First-principles data

Compound, Space group, System, Theory, Remark, Result, lab value
cubic PdGa2, Fm-3m, (1 1 1) face, "PET-MAD, on a structure that it relaxed and DFT didn't", -, "adsorption energy of C by a learned potential, which relaxed the structure 3.81 eV; adsorption energy of CH3 by a learned potential, which relaxed the structure 0.48 eV; adsorption energy of C less that of CH3 by a learned potential, which relaxed the structure 3.33 eV", -
Ti2PdSb3, P-4m2, -, r²SCAN, -, density 7.73 g/cm³; energy above competing phases 115 meV/atom; cohesive energy 3.95 eV/atom; states at Fermi level 0.61 per eV per atom, -
Ba2CuO2Cl, R-3m, +1.5% uniaxial strain along [0001], rVV10, -, calculated smallest direct gap 2.287 eV, -
tetragonal Ti4CN, I-4m2, "(1 0 0) face, 6.2-Å-thick slab", PET-OMAD-S (machine-learned potential), -, surface energy 1.95 J/m2, -
orthorhombic LaHfRh2, Cmcm, -, r²SCAN+rVV10, -, density 10.72 g/cm³; cohesive energy 6.46 eV/atom; states at Fermi level 0.57 per eV per atom, -
tetragonal Y2RuH2, I4/mmm, "wavelength: 633, thickness: 10", GGA-PBE, -, least plasma energy over polarisations 2.60 eV; reflectance at 633 nm 54 %; plasmonic quality −ε1/ε2 at 633 nm 0.02; lightness L* 76; redness a* 0.00; yellowness b* 17, -
rock-salt ScSe, -, -, MACE-MPA-0 (machine-learned potential), -, volume 20.3 Å³/atom, volume = 20.09 Å³/atom (diffraction)
VWC2, P63/mmc, -, r²SCAN, -, density 11.11 g/cm³; energy above competing phases 152 meV/atom; cohesive energy 7.21 eV/atom; states at Fermi level 0.33 per eV per atom, -
monoclinic B2NP, Cm, -, PET-OMat-S+D3(BJ) (machine-learned potential), without LO-TO splitting, top optical phonon 1071 cm-1, -
rhombohedral ordered In0.25Al0.75P, R3m, -, B3LYP, -, calculated band gap 2.48 eV, -
trigonal CuNBr, P-3m1, -, r²SCAN+D4, -, volume 21.4 Å³/atom, -
OsB2, P63/mmc, -, r²SCAN, -, volume 9.0 Å³/atom, OsB2 (Pmmn): volume = 9.18 Å³/atom (diffraction)
tetragonal La3Ta4N3, P4/nmm, -, r²SCAN, -, volume 18.6 Å³/atom, -
cubic Sr3NBi, Pm-3m, -, PET-MAD-S 1.6 (machine-learned potential), -, volume 28.5 Å³/atom, -
D022 NbAl3, I4/mmm, -, GGA-PBEsol, -, volume 15.7 Å³/atom, -
RbLaTa2O7, P4/mmm, -, r²SCAN+rVV10, -, shear modulus 36 GPa; Young's modulus 94 GPa, -